Calculated properties

With hybrid DFT (HSE06), we obtain for Cu2AgSb (space group #123) a V/N of 16.4 Å³/atom.
Calculations on Rb10Te4S (space group I4/m) with r2SCAN+rVV10 yield a V/N of 48.0 Å³/atom.
With PET-MAD-S 1.6 (machine-learned potential), we obtain for WGaF6 (space group #216) a V/N of 18.6 Å³/atom.
Calculations on YLuNb2O8 (space group #5) (superlattice with 1/1 periodicity) with MACE-MPA-0+D3(BJ) (machine-learned potential) yield a V/N of 12.2 Å³/atom.
Calculations on Rb2YPuO6 (space group Fm-3m) with r2SCAN+U yield a V/N of 15.7 Å³/atom.
With DFT (r2SCAN), we obtain for CoZr3Se6 (space group #148) a V/N of 22.5 Å³/atom.
Calculations on Re3Fe2Ni2 (space group #44) (pressurized to 15 GPa) with DFT (PBEsol) yield a V/N of 11.7 Å³/atom.
With DFT (r2SCAN), we obtain for Sr2Au3ZnGa4 (space group #115) a V/N of 21.1 Å³/atom.
Calculations on Li2TlAsO4 (space group #121) with hybrid DFT (HSE06) yield a V/N of 13.5 Å³/atom.
With DFT (r2SCAN), we obtain for La8RhIr3Au3 (space group R-3m) a V/N of 29.6 Å³/atom.
Calculations on Na2AgAuSe2 (space group #187) with DFT (PBEsol) yield a V/N of 22.4 Å³/atom.
With PET-OMat-S (machine-learned potential), we obtain for NbP2 (niobium diphosphide) (space group #12) ([010] axis strained uniaxially by +1.2%) a V/N of 16.5 Å³/atom.
With DFT (r2SCAN), we obtain for Sr2CuAu3Sn4 (space group P-4m2) a V/N of 24.5 Å³/atom.
With hybrid DFT (HSE06), we obtain for Y5ScP2As3Sb (space group #8) a V/N of 24.1 Å³/atom.
With DFT (PBEsol), we obtain for Ti3MoAl2 (space group #123) a V/N of 15.7 Å³/atom.
With r2SCAN+rVV10, we obtain for Zr2TeSe2 (space group #71) a V/N of 24.9 Å³/atom.
Calculations on Rh3InSnS2 (space group #166) with DFT (r2SCAN) yield a V/N of 17.8 Å³/atom.
With DFT (r2SCAN), we obtain for Rb2U3PuO12 (space group #166) a V/N of 19.7 Å³/atom.
With hybrid DFT (HSE06), we obtain for LiCa7V4O12 (space group #156) a V/N of 12.0 Å³/atom.
Calculations on Gd3NiSb3 (space group #44) with DFT (r2SCAN) yield a V/N of 27.0 Å³/atom.
With DFT (r2SCAN), we obtain for CaFe3Si2 (space group P63/mmc) a V/N of 15.7 Å³/atom.
Experiment gives C3H3N7O3 (P-1) a volume of 10.86 Å³/atom (150 K, diffraction). With r2SCAN+rVV10, we obtain for C3H3N7O3 (space group #2) a V/N of 10.4 Å³/atom.
Calculations on MgScPt4Si2 (space group #38) with DFT (PBEsol) yield a V/N of 15.5 Å³/atom.
Calculations on HfTiVInC (space group #47) with vdW-DF2 yield a V/N of 16.6 Å³/atom.